PET-OMAD-S (machine-learned potential) gives tetragonal Ga$_{2}$AlP$_{2}$Sb (I$\bar{4}$m2) a stiffness matrix element C44 of 46.26 GPa, a polycrystalline Poisson's ratio ν (Hill average) of 0.276, a calculated Vickers hardness (empirical relation) of 5.377 GPa, a longitudinal acoustic velocity (polycrystalline average) of 5.200 km s⁻¹, a speed of sound (shear waves, polycrystal) of 2.891 km s⁻¹ and a Debye temperature Θ$_{D}$ from the average sound velocity of 338.3 K.
PET-OMat-S (machine-learned potential) gives hexagonal MoAl$_{2}$ (P6/mmm) a stiffness matrix element C44 of 52.98 GPa, a polycrystalline Poisson's ratio ν (Hill average) of 0.292, a longitudinal acoustic velocity (polycrystalline average) of 6.681 km s⁻¹, a speed of sound (shear waves, polycrystal) of 3.620 km s⁻¹ and a Debye temperature Θ$_{D}$ from the average sound velocity of 485.6 K.
PET-MAD-S 1.6 (machine-learned potential) predicts that trigonal Nb$_{2}$Mo (P$\bar{3}$m1) has a stiffness matrix element C44 of 47.81 GPa, a polycrystalline Poisson's ratio ν (Hill average) of 0.371, a longitudinal acoustic velocity (polycrystalline average) of 4.556 km s⁻¹, a speed of sound (shear waves, polycrystal) of 2.063 km s⁻¹ and a Debye temperature Θ$_{D}$ from the average sound velocity of 267.8 K.
EAM (force field) predicts that trigonal Pt$_{2}$CuAl (P3m1) has a stiffness matrix element C44 of 36.84 GPa, a polycrystalline Poisson's ratio ν (Hill average) of 0.367, a longitudinal acoustic velocity (polycrystalline average) of 3.993 km s⁻¹, a speed of sound (shear waves, polycrystal) of 1.829 km s⁻¹ and a Debye temperature Θ$_{D}$ from the average sound velocity of 252.9 K.
PET-OMat-S (machine-learned potential) predicts that IrRhAl2 (P3m1) has a stiffness matrix element C44 of 21.41 GPa, a polycrystalline Poisson's ratio ν (Hill average) of 0.349, a longitudinal acoustic velocity (polycrystalline average) of 4.811 km s⁻¹, a speed of sound (shear waves, polycrystal) of 2.315 km s⁻¹ and a Debye temperature Θ$_{D}$ from the average sound velocity of 316.1 K.
GGA-PBEsol predicts that cubic Mo (Im$\bar{3}$m) has a stiffness matrix element C44 of 110.0 GPa, a polycrystalline Poisson's ratio ν (Hill average) of 0.301, a longitudinal acoustic velocity (polycrystalline average) of 6.601 km s⁻¹, a speed of sound (shear waves, polycrystal) of 3.524 km s⁻¹ and a Debye temperature Θ$_{D}$ from the average sound velocity of 471.5 K. In the lab, Mo (Im-3m) shows a C44 of 111 GPa (single crystal, 298 K), a Poisson's ratio of 0.293 (bcc), a longitudinal speed of sound of 6.29 km/s (293 K), a transverse speed of sound of 3.35 km/s (polycrystal, 295 K) and a Debye temperature of 450 K (low-temperature value).
PET-OMat-S (machine-learned potential) gives trigonal TaWN (P3m1) a stiffness matrix element C44 of 31.20 GPa, a polycrystalline Poisson's ratio ν (Hill average) of 0.440, a longitudinal acoustic velocity (polycrystalline average) of 4.384 km s⁻¹, a speed of sound (shear waves, polycrystal) of 1.434 km s⁻¹ and a Debye temperature Θ$_{D}$ from the average sound velocity of 206.8 K.
GGA-PBEsol predicts that tetragonal CuInTe$_{2}$ (I$\bar{4}$2d) has a stiffness matrix element C44 of 28.35 GPa, a polycrystalline Poisson's ratio ν (Hill average) of 0.321, a longitudinal acoustic velocity (polycrystalline average) of 3.595 km s⁻¹, a speed of sound (shear waves, polycrystal) of 1.846 km s⁻¹ and a Debye temperature Θ$_{D}$ from the average sound velocity of 199.0 K. Measurements on it find a Poisson's ratio of 0.313, a longitudinal speed of sound of 3.52 km/s (at room temperature, by ultrasonic pulse-echo, on a polycrystal), a transverse speed of sound of 1.85 km/s (at room temperature, by ultrasonic pulse-echo, on a polycrystal) and a Debye temperature of 195 K (chalcopyrite, calorimetric, 0 K value, low-temperature specific heat).
GGA-PBEsol gives fcc Ir (Fm$\bar{3}$m) (at 4 GPa) a stiffness matrix element C44 of 295.0 GPa, a polycrystalline Poisson's ratio ν (Hill average) of 0.244, a longitudinal acoustic velocity (polycrystalline average) of 5.712 km s⁻¹, a speed of sound (shear waves, polycrystal) of 3.322 km s⁻¹ and a Debye temperature Θ$_{D}$ from the average sound velocity of 455.8 K. In the lab, Ir (Fm-3m) at ambient pressure shows a C44 of 256 GPa (single crystal, 300 K), a Poisson's ratio of 0.26, a transverse speed of sound of 3.145 km/s (298 K, quasi-isotropic) and a Debye temperature of 420 K (calorimetric, limit T to 0 K). In the lab, Ir (cubic, Fm-3m) at ambient pressure shows a longitudinal speed of sound of 5.416 km/s (0 K).
PET-MAD-S 1.6 (machine-learned potential) gives trigonal WAlC$_{2}$ (P3m1) a stiffness matrix element C44 of 87.56 GPa, a polycrystalline Poisson's ratio ν (Hill average) of 0.370, a longitudinal acoustic velocity (polycrystalline average) of 5.304 km s⁻¹, a speed of sound (shear waves, polycrystal) of 2.411 km s⁻¹ and a Debye temperature Θ$_{D}$ from the average sound velocity of 348.3 K.
PET-OMAD-S (machine-learned potential) predicts that tetragonal LiBeAs (P4/nmm) has a stiffness matrix element C44 of 35.13 GPa, a polycrystalline Poisson's ratio ν (Hill average) of 0.229, a longitudinal acoustic velocity (polycrystalline average) of 5.327 km s⁻¹, a speed of sound (shear waves, polycrystal) of 3.159 km s⁻¹ and a Debye temperature Θ$_{D}$ from the average sound velocity of 431.2 K.
PET-OMAD-S (machine-learned potential) predicts that SrLiP (P63/mmc) has a stiffness matrix element C44 of 37.95 GPa, a polycrystalline Poisson's ratio ν (Hill average) of 0.188, a longitudinal acoustic velocity (polycrystalline average) of 5.328 km s⁻¹, a speed of sound (shear waves, polycrystal) of 3.304 km s⁻¹ and a Debye temperature Θ$_{D}$ from the average sound velocity of 389.9 K.
MACE-MPA-0 (machine-learned potential) predicts that hexagonal CoVP$_{2}$ (P6$_{3}$/mmc) has a stiffness matrix element C44 of 164.2 GPa.
GGA-PBEsol gives fcc Au (at 6 GPa) a stiffness matrix element C44 of 45.23 GPa, a polycrystalline Poisson's ratio ν (Hill average) of 0.432, a longitudinal acoustic velocity (polycrystalline average) of 3.538 km s⁻¹, a speed of sound (shear waves, polycrystal) of 1.222 km s⁻¹ and a Debye temperature Θ$_{D}$ from the average sound velocity of 162.6 K. Experiment gives Au (Fm-3m) at ambient pressure a Poisson's ratio of 0.44 (polycrystal, 295 K), a longitudinal speed of sound of 3100 m/s and a transverse speed of sound of 1.2 km/s (polycrystal, 295 K). Experiment gives Au (fcc, Fm-3m) at ambient pressure a C44 of 42 GPa (298 K) and a Debye temperature of 165 K.
GGA-PBEsol predicts that cubic Li$_{2}$AuSn (F$\bar{4}$3m) has a stiffness matrix element C44 of 53.36 GPa and a polycrystalline Poisson's ratio ν (Hill average) of 0.311.
PET-OMat-S (machine-learned potential) gives hexagonal NbW$_{2}$CN$_{2}$ (P$\bar{6}$m2) a stiffness matrix element C44 of 203.0 GPa, a polycrystalline Poisson's ratio ν (Hill average) of 0.235, a longitudinal acoustic velocity (polycrystalline average) of 7.037 km s⁻¹, a speed of sound (shear waves, polycrystal) of 4.143 km s⁻¹ and a Debye temperature Θ$_{D}$ from the average sound velocity of 620.8 K.
PET-OMat-S (machine-learned potential) gives tetragonal InB$_{3}$P$_{4}$ (P$\bar{4}$m2) a stiffness matrix element C44 of 72.99 GPa, a polycrystalline Poisson's ratio ν (Hill average) of 0.258, a calculated Vickers hardness (empirical relation) of 10.12 GPa, a longitudinal acoustic velocity (polycrystalline average) of 7.304 km s⁻¹, a speed of sound (shear waves, polycrystal) of 4.170 km s⁻¹ and a Debye temperature Θ$_{D}$ from the average sound velocity of 564.5 K.
MACE-MPA-0 (machine-learned potential) gives tetragonal TiPdSi (P4/nmm) a stiffness matrix element C44 of 74.85 GPa, a polycrystalline Poisson's ratio ν (Hill average) of 0.316, a longitudinal acoustic velocity (polycrystalline average) of 5.593 km s⁻¹, a speed of sound (shear waves, polycrystal) of 2.901 km s⁻¹ and a Debye temperature Θ$_{D}$ from the average sound velocity of 386.5 K.
PET-OMAD-S (machine-learned potential) predicts that rhombohedral Ta$_{2}$MoVC$_{4}$ (R$\bar{3}$m) has a stiffness matrix element C44 of 202.0 GPa, a polycrystalline Poisson's ratio ν (Hill average) of 0.276, a longitudinal acoustic velocity (polycrystalline average) of 6.797 km s⁻¹, a speed of sound (shear waves, polycrystal) of 3.784 km s⁻¹ and a Debye temperature Θ$_{D}$ from the average sound velocity of 578.0 K.
PET-OMat-S (machine-learned potential) predicts that Cd2HgSeTe2 (I-4m2) has a stiffness matrix element C44 of 20.48 GPa, a polycrystalline Poisson's ratio ν (Hill average) of 0.330, a longitudinal acoustic velocity (polycrystalline average) of 3.018 km s⁻¹, a speed of sound (shear waves, polycrystal) of 1.521 km s⁻¹ and a Debye temperature Θ$_{D}$ from the average sound velocity of 156.2 K.
GGA-PBEsol gives B2 YAg a stiffness matrix element C44 of 38.43 GPa, a polycrystalline Poisson's ratio ν (Hill average) of 0.310, a longitudinal acoustic velocity (polycrystalline average) of 4.102 km s⁻¹, a speed of sound (shear waves, polycrystal) of 2.151 km s⁻¹ and a Debye temperature Θ$_{D}$ from the average sound velocity of 251.7 K. As measured, it has a C44 of 37.2 GPa (300 K, experiment quoted from Morris et al. 2004).
SevenNet-0 (machine-learned potential) predicts that trigonal TiMoC (P3m1) has a stiffness matrix element C44 of 82.37 GPa, a polycrystalline Poisson's ratio ν (Hill average) of 0.304, a longitudinal acoustic velocity (polycrystalline average) of 6.943 km s⁻¹, a speed of sound (shear waves, polycrystal) of 3.682 km s⁻¹ and a Debye temperature Θ$_{D}$ from the average sound velocity of 523.3 K.
PET-OMAD-S (machine-learned potential) gives B2NP (P3m1) a stiffness matrix element C44 of 161.0 GPa, a polycrystalline Poisson's ratio ν (Hill average) of 0.197, a calculated Vickers hardness (empirical relation) of 24.76 GPa, a longitudinal acoustic velocity (polycrystalline average) of 11.67 km s⁻¹, a speed of sound (shear waves, polycrystal) of 7.172 km s⁻¹ and a Debye temperature Θ$_{D}$ from the average sound velocity of 1147 K.
PET-OMat-S (machine-learned potential) gives hexagonal close-packed Y a stiffness matrix element C44 of 18.02 GPa, a polycrystalline Poisson's ratio ν (Hill average) of 0.275, a longitudinal acoustic velocity (polycrystalline average) of 3.636 km s⁻¹, a speed of sound (shear waves, polycrystal) of 2.026 km s⁻¹ and a Debye temperature Θ$_{D}$ from the average sound velocity of 209.7 K. As measured, it has a C44 of 24.31 GPa (hcp, single crystal, 300 K, adiabatic), a Poisson's ratio of 0.265 (hcp, production-grade metal), a longitudinal speed of sound of 4.1 km/s (293 K), a transverse speed of sound of 2.38 km/s (293 K) and a Debye temperature of 218 K.